- alpha-silver gallium oxide: HSE computed widest gap near the Fermi level 2.035 eV, computed gap between filled and empty levels 2.035 eV [experimental value: band gap = 2.5 eV (3-layer polytype, powder, diffuse reflectance)]
- Li2ScNpS4 (space group P2/m): r²SCAN electrons per atom (filled shells, Sc 3d) 1.6, electrons per atom (filled shells, Np 6d) 2.1, electrons per atom (filled shells, Np 5f) 4.2, band centre from the Fermi level (filled shells, Np 5f) -0.93 eV, electrons per atom (filled shells, S 3p) 4.8, band centre from the Fermi level (filled shells, S 3p) -3.82 eV
- HfZrOs2 (space group P4/mmm), spin-orbit: if heavy: the Boltzmann equation for a metal (r2SCAN, scaled by Ziman's formula, with PBEsol's spin-orbit correction) phonon-limited resistivity at 77 K by Ziman's formula in r2SCAN, with any correction for spin-orbit coupling 0.67 μΩ cm
- B2 Mn2 Sc1 (space group I4/mmm): r²SCAN (remark: metallic, and in good metals electrons carry most of the heat) bulk over shear modulus 1.19, longitudinal sound speed 7.57 km/s, transverse sound speed 4.76 km/s, mean sound speed 5.24 km/s, Debye temperature 702 K, minimum lattice thermal conductivity 1.9 W/(m K)
- rocksalt strontium sulfide (space group Fm-3m), Cr at the Sr position (CrSr): HSE transition level above valence band (+1/0) 1.33 eV, transition level below conduction band (+1/0) 2.12 eV, transition level above valence band (0/-1) 2.85 eV, transition level below conduction band (0/-1) 0.60 eV
- ordered Ba$_{0.75}$Sr$_{0.25}$Sn$_2$ (space group Pmn2$_1$): GGA-PBEsol volume 33 Å³ per atom
- rutile NiF2 (space group P42/mnm): r2SCAN+DMFT at 600 K magnetic ions' share of the states at the poorer edge of that gap 79 %
- Br6 K2 Tc1 (space group Fm-3m): r2SCAN+rVV10 energy above hull 6 meV/atom, cohesive energy 3.20 eV/atom, density 4.01 g/cm³
- La1 Ni2 Zn1 (space group R-3m): r²SCAN absorption of a small sphere in water (400 to 700 nm) 18 μm²/μm³, absorption of a small sphere in water (700 to 1350 nm) 5.1 μm²/μm³
- Ba2 O6 Re1 Yb1 (space group Fm-3m): r²SCAN states at the Fermi level per eV per atom of its element (Ba 5d) 0.081, states at the Fermi level per eV per atom of its element (Yb 5d) 0.14, states at the Fermi level per eV per atom of its element (Yb 4f) 1.72, states at the Fermi level per eV per atom of its element (Re 5d) 1.87, states at the Fermi level per eV per atom of its element (O 2p) 0.20
- Au2 Cu1 S4 Ta1 (space group P-42m): r²SCAN bulk modulus 39 GPa
- YSc2Zn2 (space group P4/mbm): r²SCAN field gradient Vzz (Y) 9.73 ×10²¹ V/m², field gradient's asymmetry (Y) 0.00, field gradient Vzz (Sc) -2.12 ×10²¹ V/m², field gradient's asymmetry (Sc) 0.32, quadrupole coupling size (Sc) 11.3 MHz, highest NQR line (Sc) 2.39 MHz
- lanthanum fluoride (space group P6$_3$/mmc): r²SCAN electrons per atom (filled shells, La 5d) 0.9, band centre from the valence band top (filled shells, La 5d) -2.45 eV, electrons per atom (filled shells, La 4f) 0.2, band centre from the valence band top (filled shells, La 4f) -1.63 eV, electrons per atom (filled shells, F 2p) 5.5, band centre from the valence band top (filled shells, F 2p) -1.59 eV
- amorphous Fe$_{76}$Ta$_{13}$W$_{11}$: r²SCAN (remark: a learned potential made the glass) density 10.9 g/cm³
- Ge2 K6 Pd1 (space group R-3m), (0001) surface: r²SCAN surface energy 0.2 J/m²
- C$_{32}$H$_{26}$N$_2$O$_4$ (space group P-1): r2SCAN+rVV10 mean electron effective mass 1.80 electron masses
- Al1 Co4 Pt4 (space group I4/mmm): r²SCAN (remark: without LO-TO splitting) highest zone-center phonon frequency 349 cm⁻¹
- Sr7Ge3N2 (space group Cmmm): r²SCAN states at the Fermi level per eV per atom of its element (Sr 4d) 0.11, states at the Fermi level per eV per atom of its element (Ge 4s) 0.033, states at the Fermi level per eV per atom of its element (Ge 4p) 0.47, states at the Fermi level per eV per atom of its element (N 2p) 0.062
- Ga1 Na3 P4 Sr3 (space group P6$_3$mc): r2SCAN+rVV10 net magnetic moment 0.0 μB per atom
- Mo3 Nb1 (space group Immm): PBEsol+DMFT largest lasting moment of a d shell in the paramagnet 0.082 μB, largest instantaneous moment of a d shell 1.761 μB, mass enhancement of the quasiparticles 1.095
- Fe2 Nb1 O24 P6 Ti3 (space group P1): r2SCAN+U mean Bader charge (Fe) 1.51 e, mean Bader charge (Ti) 2.28 e, mean Bader charge (Nb) 2.69 e, mean Bader charge (P) 3.90 e, mean Bader charge (O) -1.50 e
- Fe1 Ir1 Rh1 (space group I4mm): r²SCAN plasma frequency 4.60 eV, rms Fermi velocity 3.31 ×10⁵ m/s, resistivity times mean free path 8.76 ×10⁻¹⁶ Ω m², lowest plasma frequency 3.64 eV, highest plasma frequency 5.01 eV, resistivity times mean free path along best axis 7.70 ×10⁻¹⁶ Ω m²
- α-silicon nitride, P at the N position (PN), site 6c at 0.0 0.69 0.04, in the growth that favours it most: r2SCAN with HSE06 band edges formation energy with Fermi level at valence band top (charge +4) 2.11 eV, formation energy with Fermi level at valence band top (charge +3) 1.74 eV, formation energy with Fermi level at valence band top (charge +2) 1.52 eV, formation energy with Fermi level at valence band top (charge +1) 1.94 eV, formation energy with Fermi level at valence band top (charge 0) 3.07 eV, formation energy with Fermi level at valence band top (charge -1) 8.59 eV
- GaSb(110) (F-43m) contacted by HfN(100) (Fm-3m): r2SCAN+rVV10 with HSE06 band edges (remark: this method failed a lab check: a barrier's change between two metals on one substrate) electron barrier 0.783 eV, hole barrier -0.169 eV